{"compound": "cobalt diphosphide", "space_group": "P21/c", "method": "DFT (r2SCAN)", "rms displacement at 298 K (Co, a) [Å]": 0.051, "rms displacement at 298 K (Co, b) [Å]": 0.049, "rms displacement at 298 K (Co, c) [Å]": 0.050, "rms displacement at 298 K (P, a) [Å]": 0.059, "rms displacement at 298 K (P, b) [Å]": 0.056, "rms displacement at 298 K (P, c) [Å]": 0.058}
{"compound": "IrZn", "space_group": "P-6m2", "method": "DFT (r2SCAN)", "shear modulus [GPa]": 111, "Young's modulus [GPa]": 287}
{"compound": "C15 lanthanum dialuminide", "method": "DFT (r2SCAN)", "electrons per atom (filled shells, La 5d)": 2.4, "band centre from the Fermi level (filled shells, La 5d) [eV]": -2.08, "electrons per atom (filled shells, La 4f)": 0.2, "band centre from the Fermi level (filled shells, La 4f) [eV]": -1.35, "electrons per atom (filled shells, Al 3p)": 2.1, "band centre from the Fermi level (filled shells, Al 3p) [eV]": -2.78}
{"compound": "Ag6Ga3Al2", "space_group": "R-3m", "method": "DFT (r2SCAN)", "absorption of a small sphere in water (400 to 700 nm) [μm²/μm³]": 8.6, "absorption of a small sphere in water (700 to 1350 nm) [μm²/μm³]": 2.6}
{"compound": "vanadyl trifluoride", "space_group": "P21/c", "method": "r2SCAN+rVV10", "highest mode slope [cm-1/GPa]": -1.1, "highest mode Gruneisen parameter": -0.02, "least Gruneisen parameter of modes from 50 cm-1": -0.66, "bulk modulus [GPa]": 21}
{"compound": "Hf3SiO8", "space_group": "P-43m", "method": "r2SCAN+rVV10", "density [g/cm³]": 9.26, "energy above competing phases [meV/atom]": 59, "cohesive energy [eV/atom]": 7.60}
{"compound": "Cu2ZnSnSe4", "space_group": "I-42m", "system": "-1.6% uniaxial strain along [110]", "method": "hybrid DFT (HSE06)", "volume [Å³ per atom]": 23.2, "lab value": "unstrained Cu2ZnSnSe4 (I-42m): volume 22.93 Å³/atom (diffraction)"}
{"compound": "ScPuBr5", "space_group": "P21/m", "method": "r2SCAN+rVV10", "magnetisation [T]": 0.35}
{"compound": "Pd4Si", "space_group": "Cmmm", "method": "DFT (r2SCAN)", "volume [Å³ per atom]": 15.2}
{"compound": "Na2LiRhO4", "space_group": "P2/m", "method": "DFT (r2SCAN)", "energy above hull [meV/atom]": 0.0, "cohesive energy [eV/atom]": 4.04, "density [g/cm³]": 4.38}
{"compound": "Cr4GeTe8", "space_group": "F-43m", "method": "r2SCAN+rVV10", "rms displacement along one axis at 298 K (Cr) [Å]": 0.107, "rms displacement along one axis at 298 K (Ge) [Å]": 0.103, "rms displacement along one axis at 298 K (Te) [Å]": 0.107}
{"compound": "KNaCaSiS4", "space_group": "P21", "system": "temperature: 300", "method": "Boltzmann equation in the hybrid HSE06", "mean lattice thermal conductivity at 300 K by the Boltzmann equation in HSE06 [W/(m K)]": 0.64, "lattice thermal conductivity in its worst direction at 300 K by the Boltzmann equation in HSE06 [W/(m K)]": 0.46, "ratio of the best direction's lattice thermal conductivity to the worst's at 300 K by the Boltzmann equation in HSE06": 1.77, "mean width of the phonons, as a share of their frequency, at 300 K by the Boltzmann equation in HSE06 [%]": 5.97, "share of the lattice thermal conductivity that is tunnelling between modes at 300 K by the Boltzmann equation in HSE06 [%]": 52.42}
{"compound": "bismuth tetratitanate", "space_group": "C2/m", "system": "+0.5% uniaxial strain along [010]", "method": "DFT (r2SCAN)", "lowest optical phonon at the zone centre (negative if imaginary) [cm⁻¹]": -55.86}
{"compound": "Sc2Pd5Zn", "space_group": "Pbam", "method": "DFT (r2SCAN)", "nearest neighbours (Pd–Zn) [Å]": 2.64, "nearest neighbours (Sc–Pd) [Å]": 2.74}
{"compound": "In2TaSe2", "space_group": "R3m", "method": "DFT (r2SCAN)", "formation energy [eV per atom]": -0.59}
{"compound": "amorphous Co61W5B34 alloy (at.%)", "method": "DFT (r2SCAN)", "remark": "a learned potential made the glass", "density [g/cm³]": 8.87}
{"compound": "selenium disulfide", "space_group": "C2", "method": "r2SCAN and r2SCAN+rVV10", "static dielectric constant": 6.0}
{"compound": "Nb5CuB3", "space_group": "Pmc21", "method": "DFT (r2SCAN)", "volume [Å³ per atom]": 12.9}
{"compound": "Sr2Pd6ZnAs", "space_group": "C2/m", "method": "DFT (r2SCAN)", "states at the Fermi level [per eV per atom]": 0.32}
{"compound": "AgRhF4", "space_group": "C2/c", "method": "r2SCAN shifted to the HSE06 gap", "refractive index at long wavelengths": 1.82, "electronic permittivity": 3.30, "refractive index at 589 nm": 1.88, "birefringence at long wavelengths": 0.119, "birefringence at 589 nm": 0.147, "Abbe number": 16}
{"compound": "K3CuS2", "space_group": "R-3c", "method": "r2SCAN+rVV10", "mean Bader charge (K) [e]": 0.79, "mean Bader charge (Cu) [e]": 0.16, "mean Bader charge (S) [e]": -1.27}
{"compound": "CaTi2O5", "space_group": "Cmcm", "method": "DFT (r2SCAN)", "shear modulus [GPa]": 53.2, "Young's modulus [GPa]": 143, "Poisson ratio": 0.34, "density [g/cm³]": 3.56, "hydrostatic bulk modulus [GPa]": 145, "universal anisotropy index": 0.97}
{"compound": "Cd5Zn2STe6", "space_group": "P1", "system": "Bi substituting for Te (site 6 of 6), 1 in 12", "method": "DFT (r2SCAN)", "lattice constant a [Å]": 4.432, "lattice constant b [Å]": 7.737, "lattice constant c [Å]": 13.63, "mean distance from the doped site to its 4 nearest neighbours [Å]": 2.779, "change in volume per atom [%]": 0.476}
{"compound": "FeCo2Pd6", "space_group": "C2/m", "method": "r2SCAN+SOC", "orbital moments (spins along b, Co) [μB]": 0.067}
{"compound": "ZrGaAl2", "space_group": "I4/mmm", "system": "at 15 GPa", "method": "DFT (PBEsol)", "lowest optical phonon at the zone centre (negative if imaginary) [cm⁻¹]": 97.89}
{"compound": "Fe-1212 (Sr2YCu2FeO7)", "space_group": "Ima2", "method": "r2SCAN+U and HSE06", "largest longitudinal e [C/m²]": 0.60, "largest longitudinal d [pC/N]": 2.9, "largest shear d [pC/N]": 4.7, "size of hydrostatic d [pC/N]": 0.8, "largest longitudinal g [mV m/N]": 19.2, "largest thickness coupling k2 [%]": 0.9}
{"compound": "SrGeSe2", "space_group": "Pmc21", "method": "HSE06+SOC", "undoped Seebeck coefficient (a, 900 K) [μV/K]": -78, "undoped Seebeck coefficient (b, 600 K) [μV/K]": -505, "undoped Seebeck coefficient (b, 900 K) [μV/K]": -345, "undoped Seebeck coefficient (c, 600 K) [μV/K]": -360, "undoped Seebeck coefficient (c, 900 K) [μV/K]": -286}
{"compound": "C9H6O4", "space_group": "P21/c", "method": "hybrid DFT (HSE06)", "computed band gap [eV]": 3.73}
{"compound": "NbPd3Au5", "space_group": "Imm2", "method": "MS0", "remark": "doubtful: it includes the strain energy of another functional's geometry", "formation energy [eV per atom]": -0.20}
{"compound": "LiSrN", "space_group": "P42/mmc", "system": "at 300 K", "method": "DFT (r2SCAN)", "frequency below which heat is carried in 100 nm grains (50%) [cm-1]": 98, "frequency below which heat is carried in 100 nm grains (90%) [cm-1]": 308}
{"compound": "SnZrO3", "space_group": "Amm2", "system": "+0.5% biaxial strain in the (010) plane", "method": "hybrid DFT (HSE06)", "lattice constant a [Å]": 4.085, "lattice constant b [Å]": 5.876, "lattice constant c [Å]": 6.065, "density [g/cm³]": 5.884, "mean distance to the nearest neighbour [Å]": 2.045, "shortest distance from O to its first shell of neighbours [Å]": 2.001}
{"compound": "Ba2AgZn4Si3", "space_group": "P-4m2", "method": "DFT (r2SCAN)", "unscreened plasma energy of free electrons [eV]": 3.20, "least unscreened plasma energy over polarisations [eV]": 2.50, "lowest plasmon [eV]": 11.93, "sunlight absorbed by an opaque piece [%]": 46, "daylight through a 10 nm film [%]": 19, "width of hyperbolic range [eV]": 0.00}